* AgBaTeF in #129, antisite Te on the F sublattice (Te_F): HSE06 charge-state transition level (1+/0) referenced to the VBM 0.48 eV, charge-state transition level (1+/0) under the CBM 2.04 eV, charge-state transition level (0/1-) referenced to the VBM 0.82 eV, charge-state transition level (0/1-) under the CBM 1.70 eV
* V2Mg4O9 in #165, electron carriers: r2SCAN+SOC (remark: The electrons are so heavy that they may hop rather than move in bands, which the calculation assumes) Seebeck coefficient α for a doping density of 1e+18/cm³ at 600 K -833 μV/K, Seebeck coefficient α for a doping density of 1e+19/cm³ at 600 K -635 μV/K, Seebeck coefficient α for a doping density of 1e+20/cm³ at 600 K -436 μV/K, Seebeck coefficient α for a doping density of 1e+21/cm³ at 600 K -239 μV/K
* SmRu2 in Fd-3m: r2SCAN average volume per atom 18 Å^3/atom; vs observed: volume = 18.15 Å³/atom (diffraction)
* InIrSr in #62: r2SCAN ⟨q_Bader⟩(Sr) 1.32 e, ⟨q_Bader⟩(Ir) -1.60 e, ⟨q_Bader⟩(In) 0.27 e
* AlPd2Ca2 in #15: r2SCAN electron occupation of the 4d subshell per palladium atom 9.5, occupied Pd 4d band centre relative to EF -3.27 eV, electron occupation of the 3p subshell per aluminum atom 2.6, occupied Al 3p band centre relative to EF -2.32 eV
* H4CuO2Cl2 in Pmna: HSE06+D3(BJ) magnetization M 0.1 μB per atom
* Cr2ScRbO8 in #12: r2SCAN n-type DOS effective mass 2.0 m₀, effective DOS Nc (T = 300 K) 7.1e+19 cm⁻³, energy difference between the first and second conduction bands 0.14 eV, effective hole mass 3.7 m₀, DOS effective mass m*_DOS (holes) 5.1 m₀, NV (300 K) 2.9e+20 cm⁻³
* PtPd2Ge2 in #36: r2SCAN spectral width of the indefinite-permittivity range 0.00 eV, average imaginary part of the interband relative permittivity (800–2500 nm) 42
* LaRb4Sb3O8 in #164, no spin: r2SCAN formation energy -2.0 eV per atom
* NiTaRb2Se4 in #70: r2SCAN+rVV10 average volume per atom 30 Å^3/atom
* PdFrPo in #12: r2SCAN+rVV10 electronic density of states N(EF) with SO coupling 0.42 per eV per atom
* SnIn4MgS8 in #160: r2SCAN wavelength at the reflectance minimum 390 nm, reflectance at the dip minimum 25 %
* TiPO4 in #62: r2SCAN+U valence band edge splitting ΔEv between spin channels 2.57 eV, opposite-spin conduction band edge above the CBM 0.66 eV
* C12H16Cl2AuN4O2 in #2, -0.8% biaxial strain in the (001) plane: r2SCAN+D3(BJ) computed bandgap 0.0 eV
* Zn5Pd2Y in #71: r2SCAN average volume per atom 17 Å^3/atom
* Au2PtTi3 in #123: r2SCAN+SOC magnetization M 0.5 μB per atom